DFT results

When Ga9ZnY2 (P4/mmm) is calculated with r²SCAN (remark: metallic, and in good metals electrons carry most of the heat), the Pugh's ratio B/G is 2.13, the longitudinal speed of sound is 4.16 km/s, the v_t is 2.24 km/s, the Debye-averaged speed of sound is 2.50 km/s, the Debye temperature θ_D is 281 K and the minimum lattice contribution to the thermal conductivity is 0.69 W/(m K).
We ran HSE06+D3 on SnZrS3 (Pnma) and found that its computed smallest direct band-gap energy E_g,dir is 1.28 eV, its computed band gap including spin-orbit coupling is 1.28 eV, its crystal density is 4.51 g/cc and its decomposition energy (negative if stable) is -9 meV atom⁻¹. Experiment gives it a band gap of 1.16 eV (powder, optical measurement) and a density of 4.302 g/cm³ (orthorhombic, calculated from X-ray cell).
When Bi4Ir (R-3m) is calculated with r2SCAN+rVV10, the ε_2^inter(3 eV) is 19 and the ε_2^inter(5 eV) is 10.
We ran r²SCAN on NiSiSb (P2_1/c) and found that its plasma frequency is 1.77 eV, its square root of the mean-square Fermi velocity is 4.27 ×10⁵ m/s, its resistivity–mean free path product (ρλ) is 72.2 ×10⁻¹⁶ Ω m², its ω_p,min is 1.60 eV, its largest intraband plasma frequency is 1.89 eV and its figure of merit ρλ along the optimal transport axis is 67.0 ×10⁻¹⁶ Ω m².
When Hf (0001)/ThO2 (111) is calculated with r2SCAN+rVV10 with HSE06 band edges, the electron Schottky barrier is 1.36 eV.
When holes in SrAl2H2 (P-3m1) is calculated with r2SCAN + spin-orbit coupling (remark: The undoped crystal's own electrons and holes change the coefficient by 10 μV/K or more up to 10²⁰ per cm³ at 300 K, up to 10²⁰ at 600 K and up to 10²⁰ at 900 K, and the second set's often at heavier doping and lower temperature too. Those values, of which some even have their sign reversed, hang on the overlap, and on giving electrons and holes the same relaxation time. r2SCAN can close a real gap. HSE06 gives these bands no gap), the Seebeck coefficient at 900 K and a carrier concentration of 1e+18 cm⁻³ is -32 uV/K, the Seebeck coefficient at 900 K and a carrier concentration of 1e+19 cm⁻³ is -31 uV/K, the Seebeck coefficient at 900 K and a carrier concentration of 1e+20 cm⁻³ is -20 uV/K and the Seebeck coefficient at 900 K and a carrier concentration of 1e+21 cm⁻³ is 49 uV/K.
We ran r2SCAN+U+rVV10 on Na2PbVCl6 (R3) and found that its mean Bader charge on sodium atoms is 0.88 e, its mean Bader charge on lead atoms is 1.33 e, its mean Bader charge on vanadium atoms is 1.46 e and its mean Bader charge on chlorine atoms is -0.76 e.
When VBi3O7 (P-1) is calculated with r2SCAN+rVV10, the shear modulus μ is 30 GPa and the Young's modulus is 77 GPa.